First-principles data

- perovskite barium tin oxide, (211) facet: DFT (r2SCAN) surface energy 1.40 J/m2
- La6Al3Se14 (lanthanum aluminum selenide) [P3, #143]: r²SCAN+rVV10 electrons per atom (filled shells, La 5d) 1.8, electrons per atom (filled shells, La 4f) 0.2, band centre from the Fermi level (filled shells, La 4f) -1.22 eV, electrons per atom (filled shells, Al 3p) 1.7, electrons per atom (filled shells, Se 4p) 4.6, band centre from the Fermi level (filled shells, Se 4p) -1.86 eV
- ZrTe3 [P21/m]: r²SCAN+rVV10 volume 29.6 Å³/atom; vs experiment: volume = 28.95 Å³/atom (293 K, diffraction)
- orthorhombic SiP [Cmc21]: r²SCAN+rVV10 shear modulus 25 GPa, Young's modulus 61 GPa
- thallium trichloride [C2/m, #12]: r²SCAN+rVV10 mean Bader charge (Tl) 1.39 e, mean Bader charge (Cl) -0.46 e
- Ba2Ta2O7 [Imma], electrons: r²SCAN + SOC highest power factor over relaxation time (300 K) 4.6 ×10¹⁰ W/(m K² s), highest power factor over relaxation time (600 K) 13 ×10¹⁰ W/(m K² s), highest power factor over relaxation time (900 K) 20 ×10¹⁰ W/(m K² s)
- intermetallic SrLaGa4 [P6/mmm, #191]: DFT (r2SCAN) nearest neighbours (Ga–Ga) 2.49 Å, nearest neighbours (La–Ga) 3.31 Å, nearest neighbours (Sr–Ga) 3.48 Å
- WP4O13 [P-1]: hybrid DFT (HSE06) calculated least direct gap 3.37 eV, calculated band gap with spin-orbit coupling 3.29 eV, calculated least direct gap with spin-orbit coupling 3.29 eV
- yttrium scandate [P63cm, #185], Co substituting for Sc (Co_Sc): r²SCAN with HSE06 band edges unpaired electrons (charge +2) 4, unpaired electrons (charge +1) 3, unpaired electrons (charge -1) 3, unpaired electrons (charge -2) 2
- CrOF [Pmmn, #59]: r²SCAN+U+rVV10 hole mass (along b) 0.64 m_e, hole mass (along a) 2.9 m_e
- Hf4CuSi3 (hafnium copper silicide) [Pmm2, #25]: phonons alone in r²SCAN, at 300 K mean free path of electrons at 300 K in r2SCAN 5.8 nm
- Bi2O6C4 [C2/m, #12]: r²SCAN+rVV10 electron mass (at 16° from the normal to the ab plane) 1.8 m_e, electron mass (at 16° from a) 3.4 m_e, electron mass (along b) 3.8 m_e